In experiments on NbB2 (P6/mmm), the density is 6.8 g/cm³ (hexagonal, 298 K) and a = 3.086, c = 3.306 Å (AlB2 type, X-ray diffraction). When AlB2-type NbB2 (P6/mmm) is calculated with DFT (PBEsol), the density is 6.974 g/cm³, the mean distance to the nearest neighbour is 2.001 Å, the lattice constant a is 3.096 Å, the lattice constant c is 3.286 Å and the mean distance from the Nb site to its 12 nearest neighbours is 2.428 Å.
We ran r²SCAN+rVV10 on GdTh2As2Te (P6_3/mmc) and found that its density is 8.93 g/cm³, its energy above competing phases is 77 meV/atom, its cohesive energy is 5.80 eV/atom and its states at Fermi level is 0.60 per eV per atom.
When Co2VAl (Fm-3m) is calculated with DFT (r2SCAN), the energy of formation is -0.44 eV per atom.
We ran hybrid DFT (HSE06) on ZnBe3Se4 (Pmn2_1) and found that its calculated band gap is 3.86 eV.
When CaAuSb (P6_3/mmc) is calculated with DFT (PBEsol), the shear modulus (Hill average) is 28.59 GPa, the Young's modulus (Hill average) is 73.86 GPa, the elastic constant C11 is 151.7 GPa, the elastic constant C12 is 79.60 GPa, the elastic constant C13 is 24.15 GPa and the elastic constant C33 is 59.31 GPa.
When NiAsTe (P213) is calculated with r²SCAN+rVV10, the net moment is 0.00 μB per atom.
We ran DFT (PBE) on LiGa2 (Fm-3m) and found that its calculated band gap is 0.00 eV.
Experimentally, KTaO3 (Pm-3m) at ambient pressure has a volume of 12.69 Å³/atom (298 K, diffraction). We ran PET-OMat-S (machine-learned potential) on cubic KTaO3 (at 5 GPa) and found that its volume is 12.7 Å³ per atom.